Computed values

formula, symmetry, case, functional, remark, result, observed
hexagonal Zr₂CdC, P6₃/mmc, -, r²SCAN, -, ρ(300 K) for 8 nm × 8 nm wire from r2SCAN 29.8 micro-ohm cm, -
3C-SiC, -, -, GGA-PBEsol, -, ε(0) 10.4, static permittivity 9.72
Sr3Cu2Sb4I2, I4/mmm, -, "the learned potential PET-MAD, at its own relaxed structure and not DFT's", -, "MLIP-relaxed volume 29.08 A^3/atom; E_f (MLIP energies, MLIP-relaxed geometries) -0.943 eV/atom; formation energy with respect to competing phases, with relaxations and energies from the same ML interatomic potential 68 meV atom⁻¹", -
tetragonal YNbSi, P4/nmm, compare: mixture, RPBE against the same mixture, -, RPBE reaction energy for formation from the competing phases -24 meV atom⁻¹, -
cubic CoBe₂Al, Fm-3m, -, r²SCAN, -, density 4.44 g/cm³; cohesive energy of the solid 4.09 eV/atom; DOS at EF 0.456 per eV per atom, -
LiTlCr2S4, Imma, -, GGA-PBE, -, volume per atom 18.7 A^3/atom, -
rhombohedral Ca₂MnMoO₆, R-3, -, r2SCAN+U, -, density 4.69 g/cm³; energy above the convex hull of competing phases 68 meV atom⁻¹, -
trigonal Sr₃Zn₂Ga₄, P-3m1, -, r²SCAN, -, density 4.84 g/cm³; energy above the convex hull of competing phases 17 meV atom⁻¹; cohesive energy of the solid 2.65 eV/atom; DOS at EF 0.62 per eV per atom, -
rhombohedral NaNi₂O₄, R-3m, -, r2SCAN+U, -, density 4.43 g/cm³, -
tetragonal LiCuAl₂, P4/mmm, -, r²SCAN, -, volume per atom 13.7 A^3/atom, -
monoclinic Sc₂GaAl₃N₆, Cm, "+2% biaxial strain in (100), no Poisson relaxation", GGA-PBE, -, "harmonic mean of the directional hole effective masses 0.350 m_e; strain energy per atom 12.51 meV atom⁻¹; average in-plane normal stress (+ tensile, − compressive) 9.997 GPa", -
orthorhombic RbOH, Cmc2₁, -, GGA-PBEsol, -, PBEsol (∂P/∂T)_V at 300 K 3.63 MPa/K; (∂T/∂P)_S at 300 K from PBEsol 21.9 K/GPa, -
tetragonal Hf₂ZrTiO₈, P-42m, -, LDA, doubtful, harmonic mean of the directional hole effective masses 2.165 m_e, -
CeSiO4, Cmcm, -, HSE, -, theoretical band gap Eg 2.73 eV, -
tetragonal CrNi₄Cu₂Si, I4/mmm, -, GGA-PBE, -, volume per atom 11.4 A^3/atom, -
PbSrHf2O6, Amm2, -, PBE0@PBE, -, theoretical band gap Eg 5.89 eV, -
tetragonal ScInN₂, P4/mmm, strained +5.4% in shear between [001] and [110], GGA-PBE, -, theoretical minimum direct energy gap 0.535 eV, -
rhombohedral KScO₂, R-3m, -, r²SCAN, -, density 3.51 g/cm³, "density 3.46 g/cm³ (α-NaFeO2 type, powder)"
cubic Ag, Fm-3m, -, GGA-PBE, -, volume per atom 17.8 A^3/atom, "volume 17.05 Å³/atom (293 K, diffraction)"
rock salt CaO, Fm-3m, "(001) biaxial strain, ε = +1.2%", rigid-ion Morse (force field), -, volume per atom 13.9 A^3/atom, unstrained CaO (Fm-3m): volume 13.91 Å³/atom (diffraction)
tetragonal ZrTiO₄, I-4m2, -, GW (G0W0 from PBE), -, theoretical minimum direct energy gap 4.162 eV, "ZrTiO4 (alloy, Pbcn): band gap 3.65 eV (diffuse reflectance at room temperature)"
Ga4GeS4, I-4, -, r2SCAN+rVV10, -, net magnetization 0.00 μ_B/atom, -
Cu3Au-type PtCu₃, -, at a pressure of 3 GPa, MEAM (force field), -, volume per atom 12.5 A^3/atom, -
orthorhombic RbSmPb, Pnma, -, r²SCAN, -, density 6.31 g/cm³, -
tetragonal PbGa₂Te₄, I-4, -, DD-RSH-CAM with spin-orbit coupling, -, theoretical band gap Eg 1.06 eV, -
trigonal Co₈H, P-3m1, -, r²SCAN, -, density 9.01 g/cm³; cohesive energy of the solid 4.42 eV/atom; DOS at EF 0.63 per eV per atom, -
trigonal In₃AlP₄, P3m1, "(11-20) slab, 10.2 Å thick film", HSE06@PBE, -, theoretical minimum direct energy gap 2.252 eV, "In3AlP4 (alloy, P63mc): band gap 2.05 eV (nanostructure, 300 K, cathodoluminescence)"
trigonal SnSi₄C₅, P3m1, "(0001) biaxial strain, ε = +1.6%", GW (G0W0 from PBE), -, theoretical band gap Eg 1.45 eV, -
tetragonal Li₃Be₄Si₄, I4/mmm, -, r²SCAN, -, density 1.89 g/cm³; energy above the convex hull of competing phases 110 meV atom⁻¹; cohesive energy of the solid 3.52 eV/atom; DOS at EF 0.16 per eV per atom, -
trigonal Nb₄Si₂CN, P-3m1, -, GGA-PBEsol, -, density 6.959 g/cm³; mean nearest-neighbor separation 2.297 Å; length of lattice vector a 3.191 Å; c-axis length 12.28 Å; average nearest-neighbor distance at the 12-coordinate Si site 2.920 Å, -
rhombohedral TiNbCN, R3m, -, GGA-PBEsol, -, "near-Fermi-level density of states (DOS, window half-width ≈ 0.2 eV) 0.339 states/eV per atom; average Fermi velocity 6.430 10⁵ m/s; direction-averaged Drude plasma frequency 6.534 eV; unscreened plasma energy in the basal plane 7.099 eV; ωp ∥ c 5.223 eV; directionally averaged resistivity–mean free path product 8.367 10⁻¹⁶ Ω m²", -
L21 HfNi₂Ga, -, -, GGA-PBEsol, without LO-TO splitting, highest Γ-point phonon frequency 197 1/cm, -